TaTi3C2Ge2 [Pmm2, #25] (uniaxial [001] strain of +1.6%) was studied in r2SCAN-L, where its reflectance at 589 nm equals 47.50 %, its refractive index at 589 nm equals 3.699, its extinction coefficient at 589 nm equals 2.471, its refractive index at 193 nm equals 1.365 and its extinction coefficient at 193 nm equals 2.545. ScHf5N5 [C2/m] was studied in DFT (r2SCAN), where its nearest neighbours (Hf–N) equals 2.20 Å and its nearest neighbours (Sc–N) equals 2.24 Å. Holes in InAlO2 [R-3m] was studied in HSE06 + spin-orbit coupling, where its Seebeck coefficient at 300 K (doping 1e+18 per cm³) equals 377 μV/K, its Seebeck coefficient at 300 K (doping 1e+19 per cm³) equals 180 μV/K and its Seebeck coefficient at 300 K (doping 1e+20 per cm³) equals 32 μV/K. Within vdW-DF3-opt2, AlVTe2O8 [P21/c] is found to have a calculated least direct gap of 2.54 eV. In the lab, it shows a band gap of 2.9 eV (UV-vis diffuse reflectance). LaRuIrSi2 [I-4m2, #119] was studied in DFT (r2SCAN), where its field gradient Vzz (La) equals -12.4 ×10²¹ V/m², its field gradient's asymmetry (La) equals 0.00, its quadrupole coupling size (La) equals 62.0 MHz, its highest NQR line (La) equals 13.3 MHz and its field gradient's asymmetry (Ru) equals 0.00. The (101) face of BaMn2P2 [I4/mmm, #139] (outermost layer P, subsurface Mn, from the bulk band edges) was studied in hybrid DFT (HSE06), where its surface electron affinity equals 3.88 eV. Within DFT (r2SCAN), Tl2P2S6 [Immm, #71] (remark: without LO-TO splitting) is found to have a highest zone-center phonon frequency of 648 cm-1. Within DFT (r2SCAN), h-TiAl2 is found to have an elastic constant (C44) of 110 GPa, an elastic constant (C55) of 106 GPa and an elastic constant (C66) of 89.4 GPa. The fluorine–vacancy pair moving on the oxygen sublattice in zircon-type ZrSiO4 [I4_1/amd, #141] (q = +3) was studied in hybrid DFT (HSE06) (remark: The r2SCAN search in 324 sites also met a path whose top is at only about 2.3 eV), where its migration barrier (in all three dimensions) equals 3.16 eV and its top of the highest hop in which the guest moves equals 3.16 eV. Within DFT (r2SCAN), Mg3MoN4 [C2/m] is found to have a hole mass (at 15° from a) of 0.62 m_e, a hole mass (at 15° from the normal to the ab plane) of 0.99 m_e and a hole mass (along b) of 2.3 m_e. Within DFT-PBEsol, Cr4NiGaS8 [F-43m, #216] is found to have an elastic constant C44 of 14.65 GPa, a largest spin moment on one atom of 2.584 μB, a Poisson's ratio (Hill average) of 0.402, a longitudinal speed of sound in a polycrystal of 5.358 km/s, a transverse speed of sound in a polycrystal of 2.172 km/s and an elastic Debye temperature of 288.2 K. K2SnSb2Se6 [P-3, #147] was studied in r2SCAN+rVV10 shifted to the HSE06 gap, where its refractive index at long wavelengths equals 2.73, its electronic permittivity equals 7.47, its refractive index at 589 nm equals 3.15, its birefringence at long wavelengths equals 0.394, its birefringence at 589 nm equals 0.763 and its onset of direct absorption at 1 per μm equals 1.68 eV. R-3m TlBiS2(01-12) on P63/mmc MoSe2(0001) was studied in r2SCAN+rVV10 with HSE06 band edges, where its valence offset (film less substrate) equals 0.0674 eV and its conduction offset (film less substrate) equals -0.937 eV. Zr5MoRu4 [P4/mmm, #123] was studied in DFT (r2SCAN), where its colour CIELAB (L*) equals 78, its colour CIELAB (a*) equals 2, its colour CIELAB (b*) equals 2 and its colour CIELAB (C*) equals 3. ordered Hg0.75Zn0.25S [P-43m, #215] was studied in r2SCAN and r2SCAN+rVV10, where its static dielectric constant equals 19.2. strontium nitride fluoride [I4_1/amd, #141] was studied in DFT (r2SCAN), where its nearest neighbours (Sr–N) equals 2.52 Å and its nearest neighbours (Sr–F) equals 2.64 Å. Within DFT-PBEsol, Mo2Co3Cu [R-3m, #166] is found to have a density of states within about 0.2 eV of the Fermi level of 1.472 states/eV per atom, a spin polarisation near the Fermi level of -23.28 %, a shear modulus (Hill average) of 122.7 GPa, a Young's modulus (Hill average) of 317.6 GPa, an elastic constant C11 of 451.9 GPa and an elastic constant C12 of 196.3 GPa. MoNi2Pt [Pnma, #62] was studied in DFT (r2SCAN), where its nearest neighbours (Mo–Ni) equals 2.47 Å and its nearest neighbours (Ni–Pt) equals 2.57 Å. Within r2SCAN with HSE06 band edges, aluminum substituting for zinc in Ca5ZnO6 [C2/m, #12] is found to have a unpaired electrons (charge +1) of 0.00, a unpaired electrons (charge 0) of 1 and a unpaired electrons (charge -1) of 0.00. Sr2RuZnN [P4/mmm, #123] was studied in DFT (r2SCAN), where its mean Bader basin volume (Sr) equals 19.2 Å³, its mean Bader basin volume (Ru) equals 27.4 Å³, its mean Bader basin volume (Zn) equals 31.1 Å³ and its mean Bader basin volume (N) equals 13.2 Å³. NaCuZr2F11 [P-1, #2] was studied in DFT (r2SCAN), where its gap slope with pressure equals -38.6 meV/GPa, its calculated gap slope with log volume equals 1.34 eV, its log moment slope with log volume equals -0.02 and its hydrostatic bulk modulus equals 34.8 GPa. HfMn2Ga4 [I4/mmm, #139] was studied in DFT (r2SCAN), where its plasma frequency equals 3.22 eV, its rms Fermi velocity equals 4.08 ×10⁵ m/s, its resistivity times mean free path equals 21.2 ×10⁻¹⁶ Ω m², its lowest plasma frequency equals 3.17 eV, its highest plasma frequency equals 3.33 eV and its resistivity times mean free path along best axis equals 18.5 ×10⁻¹⁶ Ω m². Within DFT (r2SCAN), Tm4Os7Ge6 [Im-3m, #229] (remark: metallic, and in good metals electrons carry most of the heat) is found to have an electronic thermal conductivity by Wiedemann Franz at 300 K of 6.5 W/(m K), a bulk over shear modulus of 1.91, a longitudinal sound speed of 4.69 km/s, a transverse sound speed of 2.60 km/s, a mean sound speed of 2.90 km/s, a Debye temperature of 338 K and a minimum lattice thermal conductivity of 0.84 W/(m K). Within r2SCAN+D3(BJ), Nb2WMoO8 [Cmmm, #65] is found to have a volume of 11.5 Å³/atom. BeSnSb2 [I-42d] (at 300 K) was studied in r2SCAN+rVV10, where its frequency below which heat is carried in 100 nm grains (50%) equals 59 cm-1 and its frequency below which heat is carried in 100 nm grains (90%) equals 113 cm-1. Within DFT-PBEsol, Nb2Cr2C3 [C2/m, #12] is found to have a density of 7.21 g/cm³, an energy above competing phases of 12 meV/atom and a states at Fermi level of 0.53 per eV per atom. Pt2CoAl [P4/mmm, #123] was studied in MACE-MPA-0 (machine-learned potential) (remark: without LO-TO splitting), where its highest zone-center phonon frequency equals 259 cm-1. Cd15ZnSe15S17 [R3] was studied in DFT (r2SCAN), where its formation energy equals -0.46 eV/atom. Within DFT (r2SCAN), Y2Pd4In3 [Cmce, #64] is found to have an absorption of a small sphere in water (400 to 700 nm) of 24 μm²/μm³ and an absorption of a small sphere in water (700 to 1350 nm) of 5.4 μm²/μm³. Within r2SCAN+U, Cu2PaF8 [Fmm2, #42] is found to have a nearest neighbours (Cu–F) of 1.97 Å and a nearest neighbours (Pa–F) of 2.13 Å. Within r2SCAN with HSE06 band edges, titanium substituting for tantalum in SrGaTaO5 [C2/c, #15] is found to have a zero phonon line (electron capture at charge 0) of 4.11 eV, a relaxation energy (electron capture at charge 0) of 1.24 eV, a mean phonon energy (electron capture at charge 0) of 58 meV, a lower bound on the Huang Rhys factor (electron capture at charge 0) of 21.4, a classical barrier to nonradiative capture (electron capture at charge 0) of 1.67 eV and an emission peak if radiative (electron capture at charge 0) of 2.87 eV. a film of bcc Nb(110) on monoclinic B4C(010) was studied in r2SCAN+rVV10, where its shortest distance across equals 2.15 Å.